Calculated properties

Within r2SCAN+rVV10, Cs2 S1 Se2 Sn2 [C2/m] is found to have an average electron effective mass of 1.70 m0.
Within r2SCAN+rVV10, Rb2WSe4 (rubidium tetraselenotungstate) [Pnma] (remark: without LO-TO splitting) is found to have a highest Γ-point phonon frequency of 330 cm-1.
Within r²SCAN, Cr1 In1 Mn1 Se3 [Cmcm] is found to have a mean atomic volume of 21.8 Å^3/atom.
Within r²SCAN, Ge3 Sc4 [I-43d] is found to have a shear modulus of 55 GPa and an elastic modulus of 137 GPa.
Co1 Rb1 Rh1 Se3 [P2_1/m] was studied in HSE, where its theoretical energy gap equals 1.77 eV.
Ag5 Au1 Sn2 [Pbam] was studied in r²SCAN, where its Drude plasma frequency equals 7.10 eV, its root-mean-square Fermi velocity equals 11.1 ×10⁵ m/s, its product of electrical resistivity ρ and carrier mean free path λ equals 11.2 ×10⁻¹⁶ Ω m², its ωp,min equals 7.03 eV, its largest principal plasma frequency equals 7.20 eV and its ρλ product along the best axis equals 10.6 ×10⁻¹⁶ Ω m².
Ca1 In2 Ni1 [Cmcm] was studied in r²SCAN, where its average imaginary part of the interband relative permittivity (800–2500 nm) equals 27.
Ba3 N6 Si2 Sr2 [C2/c] was studied in r2SCAN with spin–orbit coupling, where its magnitude of the valence-band spin splitting equals 0.00 meV, its coefficient α of the SOC-induced valence-band spin splitting equals 0.00 eV Å, its CB spin splitting equals 0.00 meV and its spin-splitting parameter α of the conduction band equals 0.00 eV Å.
Within r²SCAN, Al1 Ir2 Zr2 [Immm] is found to have a CIELAB lightness L* of 71, a CIELAB a* (+ red, − green) of 4, a CIE 1976 b* coordinate of -1 and a C* of 4.
K1 La1 Te2 [R-3m] was studied in the RPA on formation and cohesion (on r2SCAN's orbitals), where its formation energy in the random phase approximation equals -1.65 eV atom⁻¹.
Co on Sr's site in scheelite SrWO4 [I41/a] was studied in the study of a defect in HSE06 (with r2SCAN's lattice and size correction), where its donor ionisation energy EC − ED calculated with HSE06 equals 5.44 eV, its HSE06 defect acceptor level above the VBM equals 4.77 eV and its HSE06-calculated depth ΔE of the deepest defect level from the closer of Ec and Ev equals 1.37 eV.
Li3AgU2Te6 [C2/m] was studied in r2SCAN+rVV10 shifted to the HSE06 gap, where its n(0) equals 3.26, its ε_inf equals 10.6, its refractive index at 589 nm equals 2.84, its birefringence Δn at long wavelengths equals 0.783, its Δn at 589 nm equals 0.581 and its absorption threshold for vertical transitions at α = 1 μm⁻¹ equals 1.35 eV.
Within r²SCAN, RbEuW2O8 [C2/c] is found to have a Eu-site μ_spin magnitude (incl. SOC) of 5.91 Bohr magnetons.
F-43m BP(111)B on P63/mmc MoS2(0001) was studied in r2SCAN+rVV10, where its W_sep equals 0.525 J m⁻², its closest atomic contact across the interface equals 1.97 angstrom and its interfacial dipole energy equals 0.511 eV.
Au1 Ti1 Zn1 [P-62m] was studied in r²SCAN, where its bare intraband plasma frequency ħω_p equals 2.61 eV, its lowest of the three principal unscreened plasma energies equals 1.35 eV, its lowest-energy plasmon equals 13.05 eV, its negative of the ratio of the real to the imaginary part of the permittivity at 633 nm equals 0.14, its solar absorptance of an opaque sample equals 41 % and its fraction of daylight transmitted by a 10-nm-thick film equals 20 %.
An I-on-Te substitution in Ga2Te5 (digallium pentatelluride) [Cmc2_1] (Wyckoff site 4a, (x, y, z) = (0, 0.14, 0.57), atomic chemical potentials minimizing the defect formation energy) was studied in r2SCAN+rVV10 with HSE06 band edges, where its energy of defect formation with the Fermi level at the gap centre equals 1.10 eV.
Within r2SCAN+rVV10, C28H24Cl2CuN16O8 [P-1] is found to have a formation energy from the elements of 0.05 eV atom⁻¹.
In experiments on PdCu3 (Pm-3m), the volume is 12.56 Å³/atom (diffraction). L12 PdCu3 was studied in PET-MAD-S 1.6 (machine-learned potential), where its mean atomic volume equals 12.4 Å^3/atom.
C11H9CuN2O6P [P-1] was studied in HSE, where its theoretical energy gap equals 3.64 eV.
Within r²SCAN, the (111) surface of Y2Zn3Ge [Fmmm] (ending in ZnGe over 2 Y) is found to have a surface energy γ of 1.11 J m⁻².
Within MS1, Ba1 Cs2 Pb2 Te4 [C2/m] is found to have a theoretical energy gap of 0.95 eV.
ordered Ga0.2Al0.8N [Imm2] (uniaxially strained by +1% along [100]) was studied in HSE, where its theoretical energy gap equals 4.45 eV.
Cl5 H2 In1 [P1] (at the lattice parameters of H2GaCl5) was studied in PET-OMAD-S+D3(BJ) (machine-learned potential), where its lowest ω_opt(Γ) (< 0 if imaginary) equals 39.08 cm-1.
Cu2 Hf1 Pd9 [P4/mmm] was studied in r²SCAN, where its Hf 5d electron count per atom (filled states) equals 2.7, its band center ε_5d − EF of occupied Hf states equals -3.32 eV, its Pd 4d electron count per atom (filled states) equals 9.3, its band center ε_4d − EF of occupied Pd states equals -2.79 eV, its Cu 3d electron count per atom (filled states) equals 9.8 and its band center ε_3d − EF of occupied Cu states equals -2.13 eV.